DFT results

compound	space group	case	method	remark	result	observed
Cu6AuPt	Fm-3m, no. 225	-	DFT-PBE	-	K0 154 GPa	-
BeNaP	P63/mmc, no. 194	-	HSEsol	-	volume per atom 17 Å3/atom	-
GaAgCs2F6	C2/m, no. 12	-	r2SCAN+rVV10	-	ΔEf -2.7 eV per atom	-
BeOsTh	Imma, no. 74	-	r2SCAN+rVV10	-	volumetric mass density 13.92 g cm⁻³; crystal binding energy relative to isolated atoms 6.40 eV per atom; density of states at the Fermi level 0.531 per eV per atom	-
BiHgK	I41md, no. 109	-	DFT (LDA)	-	volumetric mass density 7.22 g cm⁻³; density of states at the Fermi level 0.286 per eV per atom	-
Na2FeC2O6	P-1, no. 2	-	r2SCAN+U	-	volumetric mass density 3.15 g cm⁻³; ΔE vs. competing phases 0 meV/atom	-
KAsBr4	Pnna, no. 52	-	r2SCAN+rVV10	-	total magnetic moment per atom 0.0 Bohr magnetons per atom	-
SmBaAgSe3	Cmcm, no. 63	-	DFT-PBE	-	volumetric mass density 6.21 g cm⁻³	-
HfBr	R-3m, no. 166	-	rev-vdW-DF2	-	ΔEf -1.0 eV per atom	-
zinc blende ZnO	-	uniaxial strain ∥ [110]: -1.2%	HSE06@PBE	-	theoretical band-gap energy 2.4 eV	unstrained ZnO (zinc blende, F-43m): band gap 3.27 eV
Nb2C	P-3m1, no. 164	-	DFT-PBE	-	theoretical band-gap energy 0.0 eV	NbC0.5 (alloy, orthorhombic): band gap 0 eV (a metal, no gap)
Pd2YLu	Fm-3m, no. 225	-	DFT-r2SCAN	-	total magnetic moment per atom 0.0 Bohr magnetons per atom	-
Hg2SSe	P3m1	-	Stillinger-Weber (force field)	-	elastic constant C44 19.19 GPa; Poisson's ratio (Voigt–Reuss–Hill average) 0.340; polycrystalline P-wave velocity 3.313 km s⁻¹; aggregate shear-wave velocity VS 1.631 km s⁻¹; Debye temperature ΘD from the average sound velocity 182.8 K	-
Sc4LiSe5	I4/m, no. 87	-	r2SCAN+rVV10	-	lowest of the three principal plasma energies 3.42 eV; solar absorptance of a flat surface 53 %; quasi-static Q_LSPR (−ε1/ε2) at 633 nm 0.00; reflectance (633 nm) 17 %; visible light transmission (VLT) at 200 nm film thickness 16 %; ΔR between polarizations at 633 nm 4 points	-
orthorhombic PbCsBr3	-	-	DFT-r2SCAN	-	total magnetic moment per atom 0.0 Bohr magnetons per atom	-
ilmenite-type MgGeO3	R-3, no. 148	external pressure of 8 GPa	DFT-PBEsol	-	K0 214 GPa	MgGeO3 (ilmenite, R-3) at ambient pressure: bulk modulus 187 GPa (cubic-anvil XRD)
trigonal NbLiO3	-	-	DFT-PBE	-	volume per atom 11 Å3/atom	volume 10.63 Å³/atom (293 K, diffraction)
OsLaBH	P4/nmm, no. 129	-	DFT-r2SCAN	-	volumetric mass density 8.86 g cm⁻³; ΔE vs. competing phases 72 meV/atom; crystal binding energy relative to isolated atoms 5.67 eV per atom; density of states at the Fermi level 0.53 per eV per atom	-
C4N4S4	P-1, no. 2	-	r2SCAN+D4	-	total magnetic moment per atom 0.0 Bohr magnetons per atom	-
TaTiSi2	P4/mmm, no. 123	-	MACE-MPA-0 (machine-learned potential)	-	ΔEf -0.3 eV per atom	-
AlGaPSe	R3m, no. 160	(0001) slab	HSE06, with the vacuum from r2SCAN+rVV10	-	surface ionisation potential at the HSE06 level 4.95 eV; surface EA (HSE06) 3.08 eV	-
Ga2Y	P6/mmm, no. 191	biaxially strained by +2.4% in the (0001) plane	AM05	-	theoretical band-gap energy 0.0 eV	unstrained Ga2Y (C32, P6/mmm): band gap 0 eV (a metal, no gap)
TaYO4	P21/c, no. 14	(010) slab, 7.4 Å thick	RPBE	doubtful: it includes the strain energy of another functional's geometry	surface energy σ 0.7 J m⁻²	-
Pd3Li	Cmmm, no. 65	-	DFT-PBEsol	-	total magnetic moment per atom 0.0 Bohr magnetons per atom	-